Q: What does phonons alone in r2SCAN, at 300 K give for CNScTi (P4/mmm) (spin-orbit: if heavy)?
A: The ρph(300 K) is 35.19 uOhm cm and the r2SCAN electron mean free path at 300 K, including any spin-orbit correction is 13.1 nm.

Task: estimate the PBEsol result for BaO6SrTeZn (Cm) (remark: doubtful: the cell and its end members may not have kept one structure).
Answer: formation energy referenced to the C2/m phases of Sr2ZnTeO6 and Ba2ZnTeO6 11.29 meV atom⁻¹

Q: What does r2SCAN give for Nb3TiZr (Cmcm)?
A: The cell volume per atom is 18.7 A^3/atom.

Q: What does PET-OMat-S (machine-learned potential) give for S6Ta3W (R3)?
A: The bulk modulus is 129 GPa.

Q: What does r2SCAN give for CoPdPt4 (P4/mmm)?
A: The net spin moment is 0.65 μ_B/atom.

Q: What does PBEsol give for Fe2Si (P-3m1) (spins alternating (11-20) planes) (remark: doubtful: a label or description may not fit the structure that was computed)?
A: The net spin moment is 0.00 μ_B/atom.

When Pd0.4Rh0.6 (alloy, Fm-3m) is measured, the Debye temperature is 397.5 K (calorimetric, Heat capacity at 1.4-4.2 K).
Q: What does r2SCAN give for Pd2Rh3 (R-3m) (remark: metallic, and in good metals electrons carry most of the heat)?
A: The Pugh's ductility index (B/G) is 2.39, the longitudinal wave velocity is 5.50 km s⁻¹, the shear-wave speed cs is 2.85 km s⁻¹, the average sound velocity is 3.19 km s⁻¹, the Debye temperature θD is 392 K and the minimum lattice contribution to the thermal conductivity is 1.1 W/(m K).

Task: estimate the r2SCAN+U+rVV10 result for CdCl2-type nickel iodide (10-110) (I-terminated, with Ni beneath).
Answer: change in distance of the outermost I atoms from the slab midplane on relaxation -0.01 angstrom

Q: What does r2SCAN give for Al8HfSc3 (P3m1)?
A: The real part ε1 of the complex permittivity for 633 nm light is 2.2 and the imaginary dielectric function ε2(633 nm) is 30.

Task: estimate the r2SCAN result for Ag5Ba4Pd2 (P2/m).
Answer: width of the photon-energy range with hyperbolic dispersion 0.00 eV and average interband ε₂ between 800 and 2500 nm 21

Task: estimate the r2SCAN result for InNiRhSc (F-43m).
Answer: Ni magnetic moment 0.39 μ_B and Rh magnetic moment 0.22 μ_B

Task: estimate the BLYP result for CdPb3SeTe3 (Amm2) (remark: doubtful: it relaxed to a cell whose proportions differ from the given one's by over 8%).
Answer: calculated minimum direct band gap 1.266 eV

Task: estimate the r2SCAN+rVV10 result for CuPd5Te8 (F-43m).
Answer: E_f -0.28 eV atom⁻¹

Task: estimate the r2SCAN+rVV10 result for CdSnAsP (Cc).
Answer: calculated Eg^dir 0.38 eV and calculated Eg^SOC 0.35 eV

Q: What does r2SCAN+rVV10 shifted to the HSE06 gap give for BiDyRb2Se4 (P2/m)?
A: The long-wavelength refractive index is 2.58, the ion-clamped dielectric constant is 6.67, the RI at 589 nm is 2.86, the long-wavelength Δn is 0.217, the birefringence (λ = 589 nm) is 0.345 and the optical absorption edge at 1 μm⁻¹ (direct transitions only) is 2.73 eV.

Q: What does r2SCAN give for IMgO6Tl (P312)?
A: The closest I–O contact distance is 1.88 angstrom, the closest Mg–O contact distance is 2.04 angstrom and the closest Tl–O contact distance is 2.29 angstrom.

Task: estimate the r2SCAN+SOC result for valence-band holes in Ga2O8SbTa (Cmmm).
Answer: Seebeck coefficient S at T = 600 K and doping concentration 1e+18 cm⁻³ 652 μV/K, Seebeck coefficient S at T = 600 K and doping concentration 1e+19 cm⁻³ 454 μV/K, Seebeck coefficient S at T = 600 K and doping concentration 1e+20 cm⁻³ 261 μV/K and Seebeck coefficient S at T = 600 K and doping concentration 1e+21 cm⁻³ 106 μV/K

Q: What does r2SCAN give for GeIrTe (P2_1/c) (T = 600 K)?
A: The frequency at which the normalised accumulated lattice thermal conductivity for 100 nm crystallites reaches 50% is 78 cm^-1 and the frequency at which the normalised accumulated lattice thermal conductivity for 100 nm crystallites reaches 90% is 140 cm^-1.

Task: estimate the r2SCAN+rVV10 result for C15H17BrN2O4 (P2_1).
Answer: ΔE_hull 196 meV atom⁻¹, cohesive energy per atom 4.84 eV atom⁻¹ and calculated density 1.62 g/cc

Q: What does r2SCAN+U shifted to the HSE06 gap give for CuF6Na2Ni (P2_1/c)?
A: The optical absorption edge at 1 μm⁻¹ (direct transitions only) is 4.38 eV, the calculated offset of the absorption onset above the band gap is 0.10 eV, the optical absorption edge at 10 μm⁻¹ (direct transitions only) is 5.88 eV, the optical absorption coefficient for vertical transitions at a wavelength of 589 nm is 0.00 per μm and the maximum theoretical PV efficiency for a 0.5-micrometer-thick absorber (direct absorption only) is 0.0 %.

Q: What does HSE06 give for hexagonal molybdenum phosphide (+2.4% uniaxial strain parallel to [1-100])?
A: The lowest optical phonon frequency at Γ (imaginary shown as negative) is 409.9 cm^-1.

As measured, ZnTe (F-43m) has an electron mass of 0.12 m_e (average weighted mass).
Q: What does r2SCAN give for wurtzite ZnTe (P63mc)?
A: The conduction-band effective mass is 0.11 m₀.

Task: estimate the HSE06+SOC result for conduction electrons in CuNaSe (P4/nmm).
Answer: Seebeck coefficient S at T = 900 K and doping concentration 1e+18 cm⁻³ -398 μV/K, Seebeck coefficient S at T = 900 K and doping concentration 1e+19 cm⁻³ -210 μV/K and Seebeck coefficient S at T = 900 K and doping concentration 1e+20 cm⁻³ -74 μV/K

Task: estimate the r2SCAN+rVV10 result for an orthorhombic Ag3Sn(001)/trigonal Ge2Sb2Te5(0001) junction (remark: this method failed a lab check: work of separation).
Answer: work of separation per unit area 0.518 J/m^2